Bi₃TiNbO₉ (bismuth titanium niobate) (P2₁) by r²SCAN -> rms displacement at 298 K (Bi, a) 0.090 Å, rms displacement at 298 K (Bi, b) 0.090 Å, rms displacement at 298 K (Bi, c) 0.117 Å, rms displacement at 298 K (Ti, a) 0.071 Å, rms displacement at 298 K (Ti, b) 0.068 Å, rms displacement at 298 K (Ti, c) 0.079 Å
Ti₂AlC(0001) deposited on WO₃(001) by r²SCAN+rVV10 -> shortest distance across 1.98 Å, interface dipole -1.12 eV
EuLuCuS3 (Cmcm) by r²SCAN -> volume 21 Å³/atom
Y5S6 (C2/m) by r²SCAN -> resistivity times mean free path along worst axis 23.3 ×10⁻¹⁶ Ω m²
Cs(110) deposited on NbAs(001), lattice match 3 by r²SCAN+rVV10 -> shortest distance across 3.42 Å
AlBa (P6₃/mmc) by r²SCAN+rVV10 -> width of hyperbolic range 0.00 eV, mean interband ε2 from 800 to 2500 nm 21
PtK₂C₂ (P-3m1) by r²SCAN -> energy above hull 0.0 meV/atom, cohesive energy 4.70 eV/atom, density 4.16 g/cm³, formation energy with spin-orbit coupling -0.158 eV/atom
triplite lithium copper fluorosulfate by r²SCAN -> rms displacement at 298 K (Li, a) 0.132 Å, rms displacement at 298 K (Li, b) 0.183 Å, rms displacement at 298 K (Li, c) 0.147 Å, rms displacement at 298 K (Cu, a) 0.089 Å, rms displacement at 298 K (Cu, b) 0.077 Å, rms displacement at 298 K (Cu, c) 0.106 Å
Ru₂Sr₂GeN (Immm) by r²SCAN -> states at the Fermi level 0.46 per eV per atom
CoPd₂Re (I4/mmm), at the lattice parameters of MnPd₂Co by GGA-PBEsol -> magnetic moment 0.1 μB/atom
VInTl₂Cl₆ (P-1) by HSE -> sizes of the largest moments within atomic spheres (V) 1.75 μB
Al2S3 (Cmc21) by LMBJ -> hole mass (harmonic mean over directions) 1.216 m_e
Cr₃VP₆O₂₄ (P1) by r²SCAN+U -> elastic constant (C24) -1.3 GPa, elastic constant (C25) 0.2 GPa, elastic constant (C26) 0.8 GPa, elastic constant (C34) -5.5 GPa, elastic constant (C35) 2.3 GPa, elastic constant (C36) 0.1 GPa
Ba₆Te₂Se₃S (C2/m), 300 K by r²SCAN+rVV10 -> median free path (heat carriers) 33 nm, median speed (heat carriers) 1.7 km/s, median lifetime (heat carriers) 17 ps
ordered Mg₀.₂Hg₀.₈S (I-4m2) by r²SCAN+rVV10 -> highest mode slope 11.6 cm-1/GPa, highest mode Gruneisen parameter 2.03, least Gruneisen parameter of modes from 50 cm-1 -1.8, bulk modulus 62 GPa
ordered Sn₀.₅Si₀.₁₂₅Ge₀.₃₇₅ (Cm) by AM05 (remark: doubtful: it includes the strain energy of another functional's geometry) -> formation energy 0.1 eV/atom
NiY₄B₁₄ (P4/mnc) by r²SCAN -> interband ε2 (3 eV) 8.2, interband ε2 (5 eV) 7.7
AlFeBi₂O₆ (R3), 300 K by r²SCAN+U -> frequency below which heat is carried (50%) 43 cm-1, frequency below which heat is carried (90%) 178 cm-1
HfN(100) deposited on LiPb(10-11) by r²SCAN+rVV10 -> work of separation 1.48 J/m², shortest distance across 3.12 Å, contact potential -1.78 eV
V₂TiS₆ (C2/m) by r²SCAN + spin-orbit coupling -> spin magnetisation 0.14 T
MnZn₄S₅ (Cm) by r²SCAN -> formation energy -1.0 eV/atom
Ba₂₄IrB₈O₂₄P₇ (P-3m1) by r²SCAN -> formation energy -2.5 eV/atom
PbZrN2 (R-3m) by GGA-PBEsol (remark: doubtful: the gap is so narrow that the bands may be inverted) -> hole mass (harmonic mean over directions) 0.327 m_e
Cs2UI2Br4 (I4/mmm) by r²SCAN+U -> mean Bader basin volume (Cs) 42.4 Å³, mean Bader basin volume (U) 20.4 Å³, mean Bader basin volume (I) 52.9 Å³, mean Bader basin volume (Br) 43.0 Å³
Sc2FeAl4Ga2 (I4/mmm), on the lattice of Sc2FeAl4Si2 by HSE -> calculated band gap 0.0 eV
HIO₃ (iodic acid) (P2₁2₁2₁), hole transport by r²SCAN + spin-orbit coupling -> Seebeck coefficient at 600 K (doping 1e+18 per cm³) 770 μV/K, Seebeck coefficient at 600 K (doping 1e+19 per cm³) 572 μV/K, Seebeck coefficient at 600 K (doping 1e+20 per cm³) 374 μV/K, Seebeck coefficient at 600 K (doping 1e+21 per cm³) 183 μV/K
beta-magnesium sulfate by HSE -> calculated least direct gap 7.89 eV, calculated band gap with spin-orbit coupling 7.84 eV
TiK₂Sb₂Se₆ (C2/m) by r²SCAN+rVV10 -> calculated band gap 0.6 eV
Ca2Ni3PtAs4 (P-4m2) by HSE -> calculated band gap 0.0 eV
Zn2SiO4-III (Pnma), electrons by r²SCAN + spin-orbit coupling -> Seebeck coefficient at 600 K (doping 1e+18 per cm³) -458 μV/K, Seebeck coefficient at 600 K (doping 1e+19 per cm³) -264 μV/K, Seebeck coefficient at 600 K (doping 1e+20 per cm³) -100 μV/K
DyLi₃Sb₂ (P-3m1), hole transport by r²SCAN + spin-orbit coupling (remark: The undoped crystal's own electrons and holes change the coefficient by 10 μV/K or more up to 10¹⁹ per cm³ at 300 K, up to 10²⁰ at 600 K and up to 10²⁰ at 900 K, and the second set's often at heavier doping and lower temperature too. Those values, of which some even have their sign reversed, hang on the overlap, and on giving electrons and holes the same relaxation time. r2SCAN can close a real gap. In the DFT code and without spin-orbit coupling, HSE06 gives these bands a gap of 0.12 eV) -> Seebeck coefficient at 300 K (doping 1e+18 per cm³) -35 μV/K, Seebeck coefficient at 300 K (doping 1e+19 per cm³) -16 μV/K, Seebeck coefficient at 300 K (doping 1e+20 per cm³) 45 μV/K
PtHoGe₂ (Immm) by r²SCAN -> volume 19 Å³/atom [lab value: volume 19.27 Å³/atom (diffraction)]